First-principles data

Ti3Be2Si3 (Cmcm, #63), (1 3 1) slab
functional: r2SCAN
specific surface energy: 1.96 J/m²

TiTa (P4/nmm, #129)
functional: r2SCAN
largest site-resolved magnetic moment: 0.84 μB
net magnetization: 0.00 T
absolute value of the spin polarization at E_F: 0.00 %
energetic preference for ferromagnetism over the lowest-lying alternative ordering: -20 meV per magnetic atom

Li(XeF2)3(AsF6) (P21)
functional: r2SCAN+rVV10
electric field gradient V_zz at Li: -0.034 ×10²¹ V/m²
Li quadrupolar asymmetry parameter η_Q: 0.91
magnitude of C_Q(Li): 0.033 MHz
highest Li NQR frequency: 0.019 MHz
electric field gradient V_zz at As: 3.02 ×10²¹ V/m²
As quadrupolar asymmetry parameter η_Q: 0.08

sinoite (Si2N2O), Al–O complex (Al_Si–O_N)
functional: PBE0
remark: the host may rearrange around Al_Si–O_N(-2)
charge-state transition level (0/−2) referenced to the VBM: 5.88 eV

Zr6Os7Ga16 (I4mm, #107)
functional: r2SCAN
formation energy per atom: -0.40 eV per atom

Ti2NbC3 (P-3m1)
functional: r2SCAN
rigidity modulus: 207 GPa
Young modulus: 497 GPa

Ca2PaS4 (Pbam, #55)
functional: HSE06
computed band-gap energy: 2.10 eV

Hf2NiN (Cmcm, #63)
functional: r2SCAN
CIELAB lightness L*: 77
a* coordinate in CIELAB color space: 4
CIE b*: -1
chroma in the CIE L*a*b* colour space: 4

amorphous Ga43Sn40Zn17 oxide
functional: r2SCAN+rVV10
remark: a learned potential made the glass
c_v (harmonic, 100 K): 0.181 kJ/(kg K)
c_v (harmonic, 150 K): 0.270 kJ/(kg K)
c_v (harmonic, 200 K): 0.339 kJ/(kg K)
c_v (harmonic, 250 K): 0.391 kJ/(kg K)
c_v (harmonic, 300 K): 0.430 kJ/(kg K)
c_v (harmonic, 400 K): 0.479 kJ/(kg K)

C6H7ClN2O3 (P21/c)
functional: r2SCAN+rVV10
atomic volume: 9.9 A^3/atom
observed: volume 10.57 Å³/atom (150 K, diffraction)

CsInTe2 (Pbca, #61), temperature: 300
functional: Boltzmann equation in PET-MAD, on a structure that the potential relaxed and DFT didn't
mean ratio of phonon linewidth to phonon frequency at 300 K from the Boltzmann equation with MLIP force constants: 8.53 %

Si2Se3O (C2, #5)
functional: PBEsol
static ε_r: 8.0

CaNbO3 (R-3c, #167)
functional: r2SCAN
formation energy per atom: -3.04 eV per atom

PdSn2 (I4/mcm, #140)
functional: HSE06
wavenumber of the lowest-lying optical phonon at the Brillouin zone centre (negative if imaginary): 62.59 cm^-1

Ta2CrFeRu2 (C2/m, #12)
functional: MS-B86bl
remark: doubtful
net spin moment: 0.24 Bohr magnetons per atom

Ba2Au3Zn4Ga (P-4m2)
functional: r2SCAN
computed band-gap energy: 0.00 eV

ZnPdRh2O6 (Cmmm)
functional: r2SCAN
imaginary part of the dielectric constant due to interband transitions at 3 eV: 8.3
imaginary part of the dielectric constant due to interband transitions at 5 eV: 7.8

Zn2B2O5 (P-1)
functional: r2SCAN
24 component of the elastic stiffness tensor in Voigt notation: 22.1 GPa
25 component of the elastic stiffness tensor in Voigt notation: 21.7 GPa
26 component of the elastic stiffness tensor in Voigt notation: -41.1 GPa
34 component of the elastic stiffness tensor in Voigt notation: 16.7 GPa
35 component of the elastic stiffness tensor in Voigt notation: 25.6 GPa
36 component of the elastic stiffness tensor in Voigt notation: -4.8 GPa

CaCu2SiS4 (I-42m, #121)
functional: r2SCAN
average Ca Bader charge: 1.55 e
average Cu Bader charge: 0.51 e
average Si Bader charge: 2.69 e
average S Bader charge: -1.31 e

C19H9F6O3P (R-3c, #167), Cl replacing F, host decomposition products as atomic reservoirs
functional: r2SCAN+rVV10 with HSE06 band edges
defect formation enthalpy with the Fermi energy at midgap: 0.64 eV

AgSnF6 (P-1, #2), 119Sn Mössbauer resonance
functional: r2SCAN
δ_IS (Sn, rel. to CaSnO3 or SnO2): -0.24 mm/s
Sn Mössbauer ΔE_Q: 0.92 mm/s
electric field gradient V_zz at Sn: -11.1 ×10²¹ V/m²
Sn quadrupolar asymmetry parameter η_Q: 0.09

LaTa3O9 (Pnma, #62), p-type carriers
functional: HSE06 + spin-orbit coupling
S (900 K, doping 1e+18 cm⁻³): 763 μV K⁻¹
S (900 K, doping 1e+19 cm⁻³): 565 μV K⁻¹
S (900 K, doping 1e+20 cm⁻³): 368 μV K⁻¹
S (900 K, doping 1e+21 cm⁻³): 179 μV K⁻¹

Tl2AgCuSe4 (I-4)
functional: r2SCAN+rVV10
CIELAB lightness L*: 61
a* coordinate in CIELAB color space: 3
CIE b*: 8
chroma in the CIE L*a*b* colour space: 8

LaRh3B (Pm-3m)
functional: r2SCAN + spin-orbit coupling
m_orb(Rh) for M ∥ a: 0.012 μB